First-principles data

La<sub>6</sub>Sb<sub>2</sub>SeTe<sub>3</sub> (space group C2/m) by hybrid DFT (HSE06) -> computed band gap 0.0 eV
c-boron monoarsenide by hybrid DFT (HSE06) -> computed band gap 1.8 eV [experiment: band gap 1.83 eV (zincblende, single crystal, UV-Vis transmission)]
ordered Hf<sub>0.75</sub>Zr<sub>0.25</sub>Se<sub>2</sub> (space group C2/m) by HSEsol -> computed band gap 0.6 eV
FeMgO<sub>6</sub>Sr<sub>2</sub> (space group Fm-3m) by r2SCAN+U -> computed band gap 0.0 eV
Cd<sub>4</sub>Hg<sub>2</sub>S<sub>3</sub>Se<sub>2</sub>Te (space group C2) by DFT-LDA -> computed band gap 0.0 eV
CaZnGe (space group P4/nmm) by r2SCAN-L -> computed band gap 0.0 eV
Sc3As2S (space group C2/c) by DFT (PBEsol) -> computed band gap 0.0 eV
CHf<sub>2</sub>Mg<sub>2</sub> (space group R-3m), at the lattice parameters of Hf<sub>2</sub>In<sub>2</sub>C by DFT (r2SCAN) -> computed band gap 0.0 eV
Ag₂Rb₅KBr₄ (space group C2/m), -2.25% strain along [100], no Poisson relaxation by RS-DDH -> computed band gap 3.3 eV
Nb2Ru3Sn2 (space group R3m) by evGW0@r2SCAN -> computed band gap 0.3 eV
GaLiSe<sub>4</sub>Sn (space group C2) by r2SCANh -> computed band gap 2.5 eV
calcium dioxide (space group I4/mmm) by evGW0 -> computed band gap 6.9 eV